| crystal | symmetry | case | theory | remark | result | lab value |
|---|---|---|---|---|---|---|
| tetragonal InRbS2 | I4/mcm | - | r2SCAN+rVV10 | - | vibrational entropy (50 K) 22.4 J/(mol K); vibrational entropy (100 K) 57.2 J/(mol K); vibrational entropy (200 K) 110.4 J/(mol K); vibrational entropy (298 K) 146.4 J/(mol K); vibrational entropy (600 K) 213.6 J/(mol K); vibrational entropy (1000 K) 264.0 J/(mol K) | - |
| monoclinic RhSrBaO3 | C2/m | (100) slab, 13.0-Å-thick slab | PBEsol+DMFT | - | electronic heat capacity coefficient γ 9.918 mJ/(mol K²) | - |
| tetragonal SnRh5Mg4 | P4/mmm | - | DFT (r2SCAN) | - | energy above hull 75 meV/atom; cohesive energy 4.25 eV/atom; states at Fermi level 0.32 per eV per atom; unenhanced Sommerfeld coefficient 7.6 mJ/(mol K²); density 8.00 g/cm³; formation energy with spin-orbit coupling -0.513 eV/atom | - |
| triclinic C8H10N4NiO6S2 | P-1 | - | r2SCAN+rVV10 | - | isochoric heat capacity (50 K) 59 J/(mol K); isochoric heat capacity (100 K) 140 J/(mol K); isochoric heat capacity (200 K) 251 J/(mol K); isochoric heat capacity (298 K) 341 J/(mol K); isochoric heat capacity (600 K) 521 J/(mol K); isochoric heat capacity (1000 K) 629 J/(mol K) | - |
| tetragonal InHg2Ca3 | P4/mmm | - | DFT (r2SCAN) | - | energy above hull 0.0 meV/atom; cohesive energy 2.20 eV/atom; states at Fermi level 0.47 per eV per atom; unenhanced Sommerfeld coefficient 6.60 mJ/(mol K²); density 6.49 g/cm³; formation energy with spin-orbit coupling -0.639 eV/atom | - |
| 2H-WS2 | - | - | r2SCAN+rVV10 | - | vibrational entropy (50 K) 4.8 J/(mol K); vibrational entropy (100 K) 16.5 J/(mol K); vibrational entropy (200 K) 44.1 J/(mol K); vibrational entropy (298 K) 67.2 J/(mol K); vibrational entropy (600 K) 114.9 J/(mol K); vibrational entropy (1000 K) 152.1 J/(mol K) | standard entropy = 71.1 J/(mol K) (single crystal) |
| orthorhombic Sn2Lu | Cmcm | - | DFT (r2SCAN) | - | isochoric heat capacity (50 K) 39.9 J/(mol K); isochoric heat capacity (100 K) 62.4 J/(mol K); isochoric heat capacity (200 K) 71.4 J/(mol K); isochoric heat capacity (298 K) 73.2 J/(mol K); isochoric heat capacity (600 K) 74.4 J/(mol K); isochoric heat capacity (1000 K) 74.7 J/(mol K) | - |
| orthorhombic PtRhNiZr | Pmmm | - | DFT (r2SCAN) | - | energy above hull 0.0 meV/atom; cohesive energy 6.19 eV/atom; states at Fermi level 0.47 per eV per atom; unenhanced Sommerfeld coefficient 4.48 mJ/(mol K²); density 12.53 g/cm³; formation energy with spin-orbit coupling -0.815 eV/atom | - |
| orthorhombic Co2Mo | Cmcm | (001) slab, 8.2-Å-thick slab | PBEsol+DMFT | - | electronic heat capacity coefficient γ 13.365 mJ/(mol K²) | - |
| CrB-type TaB | - | - | DFT (r2SCAN) | - | volume at 300 K 11.31 Å³/atom; density at 300 K 14.07 g/cm³; static bulk modulus 299 GPa; bulk modulus at 0 K 294 GPa; bulk modulus at 300 K 292 GPa; heat capacity at constant pressure at 300 K 37.8 J/(mol K) | volume = 11.21 Å³/atom (diffraction), density = 14.29 g/cm³ (orthorhombic, theoretical density), bulk modulus = 302 GPa (compression measurement), heat capacity = 47.34 J/(mol K) (CrB type) |
| rhombohedral MoHf3N3 | R3m | - | PBEsol+DMFT | - | electronic heat capacity coefficient γ 11.606 mJ/(mol K²) | - |
| tetragonal Pd2ScY2 | P4/mbm | - | DFT (r2SCAN) | - | energy above hull 33 meV/atom; cohesive energy 4.82 eV/atom; states at Fermi level 0.75 per eV per atom; unenhanced Sommerfeld coefficient 8.80 mJ/(mol K²); density 6.36 g/cm³ | - |
| YFeB | P4/nmm | - | PBEsol+DMFT | - | electronic heat capacity coefficient γ 12.306 mJ/(mol K²) | - |
| rhombohedral TiGa2In2N5 | R3m | fixed In2Ga2AlN5 cell | PBEsol+DMFT | - | electronic heat capacity coefficient γ 20.16 mJ/(mol K²) | - |
| MgAg2GeS4 | P-42m | - | DFT-PBEsol | - | lowest optical phonon at the zone centre (negative if imaginary) 25.48 cm⁻¹; mean linear thermal expansion coefficient at 300 K 2.997 10⁻⁶/K; mean Grüneisen parameter at 300 K 0.336; heat capacity at constant pressure at 300 K 181.44 J/(mol K); entropy at 298.15 K 273.76 J/(mol K) | - |
| amorphous Si90B10 oxynitride with 25% N | - | - | r2SCAN+rVV10 | a learned potential made the glass | vibrational entropy at 300 K 1.52 k_B per atom; zero-point energy 109 meV/atom | - |
| Cu2ZnGeTe4 | I-4 | - | r2SCAN+rVV10 | - | energy above hull 11 meV/atom; cohesive energy 3.21 eV/atom; states at Fermi level 0.013 per eV per atom; unenhanced Sommerfeld coefficient 0.24 mJ/(mol K²); density 6.02 g/cm³; formation energy with spin-orbit coupling -0.200 eV/atom | Cu2ZnGeTe4 (stannite, I-42m): density = 6.067 g/cm³ (300 K, X-ray) |
| orthorhombic AuLaBaSe2S | Cmcm | - | r2SCAN+rVV10 | - | isochoric heat capacity (50 K) 70.8 J/(mol K); isochoric heat capacity (100 K) 114.6 J/(mol K); isochoric heat capacity (200 K) 138.6 J/(mol K); isochoric heat capacity (298 K) 144.6 J/(mol K); isochoric heat capacity (600 K) 148.2 J/(mol K); isochoric heat capacity (1000 K) 149.4 J/(mol K) | - |
| orthorhombic In6La5Sr | Immm | - | DFT (r2SCAN) | - | energy above hull 27 meV/atom; cohesive energy 3.60 eV/atom; states at Fermi level 0.59 per eV per atom; unenhanced Sommerfeld coefficient 16.8 mJ/(mol K²); density 6.49 g/cm³ | - |
| cubic ordered Hg0.25Cd0.75Te | P-43m | - | first-order quasi-harmonic phonons in HSE06 (with r2SCAN's k-mesh correction) | - | mean linear thermal expansion at 300 K by HSE06 7.3 10⁻⁶/K; mean linear thermal expansion from 300 to 1000 K by HSE06 7.5 10⁻⁶/K; mean Grüneisen parameter at 300 K by HSE06 0.75; thermal pressure coefficient at 300 K by HSE06 0.86 MPa/K; Reuss bulk modulus at 300 K by HSE06 38.7 GPa; heat capacity at constant pressure at 300 K by HSE06 49.0 J/(mol K) | - |
| Rb2NiF6 | Fm-3m | - | r2SCAN+U | - | vibrational entropy (50 K) 37.8 J/(mol K); vibrational entropy (100 K) 96.3 J/(mol K); vibrational entropy (200 K) 189.0 J/(mol K); vibrational entropy (298 K) 258.3 J/(mol K); vibrational entropy (600 K) 399.6 J/(mol K); vibrational entropy (1000 K) 510.3 J/(mol K) | - |
| tetragonal Pd2Lu5Sb | I4/mcm | - | DFT (r2SCAN) | - | energy above hull 0.0 meV/atom; cohesive energy 4.86 eV/atom; states at Fermi level 0.44 per eV per atom; unenhanced Sommerfeld coefficient 8.24 mJ/(mol K²); density 10.59 g/cm³; formation energy with spin-orbit coupling -0.813 eV/atom | - |
| NbSb4 | C2/c | - | PBEsol+DMFT | - | electronic heat capacity coefficient γ 6.420 mJ/(mol K²) | - |
| rhombohedral La2Se3O12 | R-3c | - | DFT (r2SCAN) | - | isochoric heat capacity (50 K) 107 J/(mol K); isochoric heat capacity (100 K) 180 J/(mol K); isochoric heat capacity (200 K) 267 J/(mol K); isochoric heat capacity (298 K) 316 J/(mol K); isochoric heat capacity (600 K) 384 J/(mol K); isochoric heat capacity (1000 K) 408 J/(mol K) | - |